First-principles data

Q: What does HSE06 give for NaCl-type HgS?
A: The V/N is 20.9 Å^3/atom.
Measurements on HgS (F-43m) find a volume of 25.05 Å³/atom (diffraction).

Task: estimate the HSE06 result for TiSnS3Se in C2/m.
Answer: V/N 22.6 Å^3/atom

Q: What does GGA-PBEsol give for LaPtGa5 in P4/mmm?
A: The V/N is 19.3 Å^3/atom.

Task: estimate the r2SCAN+rVV10 result for CaSnI4 in C2/m.
Answer: V/N 40.6 Å^3/atom

Task: estimate the r2SCAN+rVV10 result for Na3Pb2PaSe6 in C2/m.
Answer: V/N 26.9 Å^3/atom

Q: What does PET-MAD-S 1.6+D3(BJ) (machine-learned potential) give for MgHfF6 in Fm-3m?
A: The V/N is 15.6 Å^3/atom.

Task: estimate the r2SCAN+rVV10 result for Bi4As3Te in Pm.
Answer: V/N 29.2 Å^3/atom

Q: What does r²SCAN give for TlBi12O20 in I23?
A: The V/N is 16.2 Å^3/atom.

Task: estimate the GGA-PBEsol result for GdDyC4 in Cmmm.
Answer: V/N 13.7 Å^3/atom

Task: estimate the r2SCAN+U result for Ba7Ca2Mn3Cr2O20 in C2/m.
Answer: V/N 14.8 Å^3/atom

Task: estimate the MACE-MPA-0 (machine-learned potential) result for Ni2AuIn2 in P3m1.
Answer: V/N 17.5 Å^3/atom

Task: estimate the r²SCAN result for Rb3OsBr2F6 in P-3m1.
Answer: V/N 24.1 Å^3/atom

Q: What does rev-vdW-DF2 give for Ge2As2Te5 in P-3m1 (+0.5% uniaxial strain along [0001])?
A: The V/N is 27.7 Å^3/atom.

Task: estimate the SevenNet-0 (machine-learned potential) result for BC2V6 in R-3 (-1% biaxial strain in the (0001) plane).
Answer: V/N 11.0 Å^3/atom

Q: What does BLYP give for Ca4PrO(BO3)3 in Cm?
A: The V/N is 13.5 Å^3/atom.
Measurements on it find a volume of 13.05 Å³/atom (296 K, diffraction).

Q: What does r²SCAN give for BiScO4 in P2/c?
A: The V/N is 12.6 Å^3/atom.

Q: What does r2SCAN+U give for CuZn3B6O13 in Cm?
A: The V/N is 9.0 Å^3/atom.

Q: What does r²SCAN give for YMn5Si3 in Cmcm?
A: The V/N is 15.3 Å^3/atom.

Q: What does r2SCAN+rVV10 give for CsIrP in P4/nmm?
A: The V/N is 30.9 Å^3/atom.

Task: estimate the r2SCAN+U result for Ra2FeWO6 in I4/mmm.
Answer: V/N 14.3 Å^3/atom

Task: estimate the GGA-PBEsol result for Sc2PN in P4/mmm.
Answer: V/N 14.8 Å^3/atom

Task: estimate the r2SCAN+SOC result for RuGe2 in I4/mcm.
Answer: V/N 15.5 Å^3/atom

Q: What does r²SCAN give for Ti8Al4CO3 in P-3m1?
A: The V/N is 13.1 Å^3/atom.

Task: estimate the r²SCAN result for MgBi2O4 in C2/m (at 1.5 GPa).
Answer: V/N 14.1 Å^3/atom

Task: estimate the GGA-PBEsol result for TlS in Fm-3m.
Answer: V/N 23.4 Å^3/atom
As measured, TlS (I4/mcm) has a volume of 25.76 Å³/atom (diffraction).

Q: What does GGA-PBEsol give for Zr4C2AsSe in P-6m2?
A: The V/N is 16.0 Å^3/atom.

Task: estimate the MACE-MPA-0 (machine-learned potential) result for Sr2AuP in R-3m.
Answer: V/N 31.7 Å^3/atom

Task: estimate the r²SCAN result for MgPd5 in Cmmm.
Answer: V/N 15.1 Å^3/atom

Task: estimate the SevenNet-l3i5 (machine-learned potential) result for Cs2HfCl4Br2 in I4/mmm.
Answer: V/N 36.3 Å^3/atom

Task: estimate the r²SCAN result for BaPtGa in P4/nmm.
Answer: V/N 28.0 Å^3/atom

Q: What does r²SCAN give for BaPr2CoS5 in I4/mcm?
A: The V/N is 23.7 Å^3/atom.
In experiments on BaPr2CoS5 (I4/mcm), the volume is 23.23 Å³/atom (diffraction).

Q: What does r²SCAN give for Y4(Te4O10)(SO4)4 in P-1?
A: The V/N is 15.1 Å^3/atom.